Simulation summary

Compound	Symmetry	Method	ΔH_f [eV/atom]	observed
BrH2NSn	Immm	optB86b-vdW	-0.4	-
Mg3PrZn4	Im-3m	DFT-r2SCAN	-0.1	-
AuCu2Sn3	P-3m1	PW91	-0.1	-
TiS	P63/mmc	DFT-r2SCAN	-1.6	formation enthalpy = -65 kcal/mol (298 K)
AuInSn2	P-6m2	DFT-PBEsol	-0.1	-
LiCuSn2	P4/mmm	DFT-PBEsol	-0.1	-
CaNSbSr2	P4/mmm	LAK	-1.0	-
HfTe3	P21/m	r2SCAN+rVV10	-0.7	-
Be2FeO3	Cm	DFT-r2SCAN	-2.4	-
HISr	P4/nmm	DFT-r2SCAN	-1.4	-
BrCs	Cmcm	HSEsol	-1.9	BrCs (Pm-3m): formation enthalpy = -405.8 kJ/mol (298.15 K, evaluated thermochemical data)
GeH3Rb	P21/m	r2SCAN+rVV10	-0.2	-
InLiMg	Pmma	DFT-PBEsol	-0.2	-
CoO6V2	P-1	r2SCAN+U	-2.1	-
Ba2Pb	Pnma	DFT-PBE	-0.6	formation enthalpy = -201 kJ/mol, or -0.694 eV/atom
Mg2P7Si5Zn2	P2	DFT-r2SCAN	-0.3	-
SSe5Sn3	R3	PET-OMAD-S+D3(BJ) (machine-learned potential)	-0.4	-
TaNbS	P4/nmm	DFT-r2SCAN	-0.8	-
Cl2Cu	P4/mmm	r2SCAN+D3(BJ)	-0.4	Cl2Cu (C2/m): formation enthalpy = -220.1 kJ/mol, or -0.7604 eV/atom (298 K)
DyLiO2	Pnma	DFT-r2SCAN	-3.2	-
Pb3SeZr5	P63/mcm	DFT-r2SCAN	-0.7	-
Al3PS3	Pc	r2SCAN+rVV10	-1.1	-
CPbSc2	P63/mmc	r2SCAN+rVV10	-0.8	-
CaEu2H6	I4/mmm	r2SCAN+rVV10	-0.7	-